DFT results

Compound & Symmetry & Case & Method & Remark & V/N [Å3/atom] & lab value \\
\hline
orthorhombic Mg$_{2}$Au$_{2}$Ga & #71 & +3% (010) biaxial strain & mBEEF & - & 19 & - \\
rhombohedral Rb$_{2}$CdNiCl$_{6}$ & #166 & - & r2SCAN+U+rVV10 & - & 26 & - \\
monoclinic ferrous pyrophosphate & #12 & uniaxial strain ε = +0.5% along [010] & HSE06 hybrid DFT & - & 11 & unstrained Fe2P2O7 (P21/c): volume 11.11 Å³/atom (298 K, diffraction) \\
triclinic BaAg$_{2}$SnTe$_{3}$S & #1 & - & r2SCAN+rVV10 & - & 31 & - \\
Pb2Sn2TeSSe2 & Cm, monoclinic & 2 + 2 superlattice & rev-vdW-DF2 & - & 29 & - \\
rhombohedral potassium metaborate & #167 & - & r2SCAN+rVV10 & - & 14 & volume 14.37 Å³/atom (diffraction) \\
tetragonal Sc$_{6}$HfIn & #123 & - & r2SCAN meta-GGA & - & 24 & - \\
trigonal Mg$_{6}$Co$_{2}$Ag & #164 & - & HSE12s & - & 19 & - \\
trigonal Hf$_{2}$SSe$_{2}$Te & #156 & - & rVV10 & - & 26 & - \\
cubic TaNi$_{2}$ & #227 & nonmagnetic calculation & r2SCAN meta-GGA & - & 13 & TaNi2 (I4/mmm): volume 13.11 Å³/atom (diffraction) \\
orthorhombic BaAg$_{2}$SnTe$_{4}$ & #23 & - & r2SCAN meta-GGA & - & 35 & - \\
rhombohedral Nb$_{4}$MoSe$_{9}$S & #160 & - & r2SCAN+rVV10 & - & 22 & - \\
tetragonal SrMgLaIn & #99 & - & r2SCAN meta-GGA & - & 33 & - \\
trigonal Mn$_{5}$Te$_{8}$ & #164 & - & r2SCAN+rVV10 & - & 26 & - \\
tetragonal BaCaZn & #123 & - & DFT-LDA & - & 32 & - \\
rhombohedral TlFeH$_{6}$ & #148 & - & r2SCAN meta-GGA & not the ground state & 10 & - \\
NiRh3O6 & R3 & - & r2SCAN meta-GGA & - & 10 & - \\
tetragonal strontium zirconate & #140 & - & DFT (PBEsol) & - & 14 & SrZrO3 (Pnma): volume 13.79 Å³/atom (diffraction) \\
Pt2Bi5 & C2/c & - & r2SCAN+rVV10 & - & 27 & - \\
BaCoNiP2 & I-4m2 & - & r2SCAN meta-GGA & - & 18 & - \\
tetragonal Rb$_{2}$In$_{2}$PbSn & #99 & - & HSE06 hybrid DFT & - & 37 & - \\
orthorhombic Mn$_{2}$FeGe$_{3}$ & #65 & - & r2SCAN meta-GGA & - & 15 & - \\
monoclinic Sr$_{3}$Al$_{2}$Ge$_{4}$ & #12 & - & r2SCAN meta-GGA & - & 25 & - \\
Li2CdGeS4 & Pmn21 & - & revPBE+D3 & - & 20 & volume 21.10 Å³/atom (296 K, diffraction) \\